Computed values

Compound	Space group	Case	measured	Functional	Result
ZnMg<sub>2</sub>O<sub>3</sub>	No. 36	negative charge carriers (e⁻)	-	r2SCAN with spin–orbit coupling	max. power factor/τ (T = 300 K) 2.4 ×10¹⁰ W/(m K² s); max. power factor/τ (T = 600 K) 6.7 ×10¹⁰ W/(m K² s); max. power factor/τ (T = 900 K) 12 ×10¹⁰ W/(m K² s)
Ni<sub>21</sub>V<sub>2</sub>B<sub>6</sub>	No. 225	-	-	DFT (r2SCAN)	bare plasma frequency ω<sub>pl</sub> 2.32 eV; v<sub>F</sub>,rms 1.63 ×10⁵ m/s; bulk resistivity × electron mean free path 16.3 ×10⁻¹⁶ Ω m²; spin polarization of the current 7 %
SnCdZn<sub>2</sub>Pd<sub>4</sub>	No. 123	-	-	hybrid DFT (HSE06)	cell volume per atom 15.9 Å³/atom
UIn<sub>2</sub>Ra<sub>3</sub>O<sub>9</sub>	No. 164	-	-	DFT (r2SCAN)	energy above the ground-state hull 0.0 meV per atom; atomisation energy per atom 5.46 eV per atom; mass per unit volume 8.95 g/cc; ΔE<sub>f</sub> with SOC -2.793 eV per atom
TiW3S6Te2	P3m1	-	-	rVV10	frequency of the lowest Γ-point optical mode (negative values denote imaginary frequencies) 13.86 1/cm
Mg2Ir5SiB2	P4/mbm	-	volume 12.56 Å³/atom (diffraction)	DFT (r2SCAN)	cell volume per atom 12.6 Å³/atom
Zn<sub>5</sub>Te<sub>4</sub>S	No. 44	lithium atom occupying a zinc lattice site, site 2a at 0 0 0, in the growth that favours it most	-	r2SCAN+rVV10 with HSE06 band edges	defect formation energy of the 0 charge state for E<sub>F</sub> at the valence band edge 0.44 eV; defect formation energy of the -1 charge state for E<sub>F</sub> at the valence band edge 0.49 eV
SnIn<sub>2</sub>Mg(101) slab	No. 99	In termination above In and Mg	-	DFT (r2SCAN)	work function Φ 3.89 eV